Computed values

- ZrHf2N4 (C2/m): r2SCAN meta-GGA volume per atom 13.3 Å³ per atom
- K2Cu3P4O12F4 (P21/c): r2SCAN meta-GGA volume per atom 12.8 Å³ per atom [experiment: volume = 12.69 Å³/atom (120 K, diffraction)]
- AuHg2AlSe4 (I-42m): DFT (PBEsol) volume per atom 26.4 Å³ per atom
- 2-manganese tetraphosphide, -2% biaxial strain in the (010) plane: DFT-LDA volume per atom 13.5 Å³ per atom [experiment: unstrained MnP4 (P-1): volume = 14.61 Å³/atom (diffraction)]
- BaSi2 (P6/mmm): PET-OMat-S (machine-learned potential) volume per atom 25.4 Å³ per atom [experiment: volume = 26.87 Å³/atom (diffraction)]
- C20H16Br2 (P-1): PET-OMat-S+D3(BJ) (machine-learned potential) volume per atom 10.3 Å³ per atom [experiment: volume = 10.60 Å³/atom (133 K, diffraction)]
- In3Sc6CdMg2 (C2/m), +2.4% biaxial strain in the (100) plane: r²SCAN-L volume per atom 22.7 Å³ per atom
- ordered Sr0.5Ca2.5GeO (I4/mmm): MACE-MPA-0 (machine-learned potential) volume per atom 22.5 Å³ per atom
- MgSc2AlZr2N6 (C2/m): r2SCAN meta-GGA volume per atom 11.0 Å³ per atom
- Ga4NPAs2 (I-4): DFT (PBEsol) volume per atom 18.6 Å³ per atom
- Ni3Se2 (trinickel diselenide) (Cmcm): SOGGA volume per atom 13.2 Å³ per atom [experiment: Ni3Se2 (R32): volume = 15.22 Å³/atom (diffraction)]
- Rh2BaO4 (Pmmn): r2SCAN meta-GGA volume per atom 14.3 Å³ per atom
- InSb3 (Cmcm): r²SCAN+rVV10 volume per atom 29.2 Å³ per atom
- ordered ZrSn0.5Si1.5 (Cmcm): r2SCAN meta-GGA volume per atom 18.6 Å³ per atom
- Rh5Zr4Ca (P4/mmm): r2SCAN meta-GGA volume per atom 18.4 Å³ per atom
- Rb2AgBiCl6 (rubidium silver bismuth chloride) (I4/m): r²SCAN+rVV10 volume per atom 29.4 Å³ per atom
- Zn3SnS2Se2 (Cmm2): r2SCAN meta-GGA volume per atom 23.1 Å³ per atom
- RhMgBaSi (P4/nmm): r2SCAN meta-GGA volume per atom 27.4 Å³ per atom
- Sb2As (C2/m): r²SCAN+rVV10 volume per atom 26.4 Å³ per atom
- In4Te3 (tetraindium tritelluride) (Pnnm): RPBE volume per atom 36.5 Å³ per atom [experiment: volume = 31.62 Å³/atom (diffraction)]
- IrHfPtO6 (P42nm): r2SCAN meta-GGA volume per atom 11.4 Å³ per atom
- Sn3HfS6Se2 (R-3m): DFT (PBEsol) volume per atom 23.9 Å³ per atom
- Cu3Si (tricopper silicide) (I4/mmm): MACE-MPA-0 (machine-learned potential) volume per atom 12.0 Å³ per atom
- BaPtIn2Ge (I4mm): r2SCAN meta-GGA volume per atom 25.0 Å³ per atom
- RhTa (P21/m): optB88-vdW volume per atom 16.1 Å³ per atom
- Ni12BaP6 (R-3m): r2SCAN meta-GGA volume per atom 13.0 Å³ per atom
- Ni2GeO4 (Fd-3m): r²SCAN+U volume per atom 10.0 Å³ per atom
- MoCuO3 (P21/m): r2SCAN meta-GGA volume per atom 12.9 Å³ per atom
- trirutile nickel tantalate: revPBE+D3 (remark: D3 may have made this false) volume per atom 11.4 Å³ per atom [experiment: volume = 11.33 Å³/atom (diffraction)]
- Rh4PdNi (Amm2): DFT (PBEsol) volume per atom 13.3 Å³ per atom
- BiAuNa2 (Cmcm): r2SCAN meta-GGA volume per atom 26.5 Å³ per atom
- Mn (manganese) (Im-3m): r2SCAN meta-GGA volume per atom 14.9 Å³ per atom [experiment: Mn (I-43m): volume = 12.21 Å³/atom (298 K, diffraction)]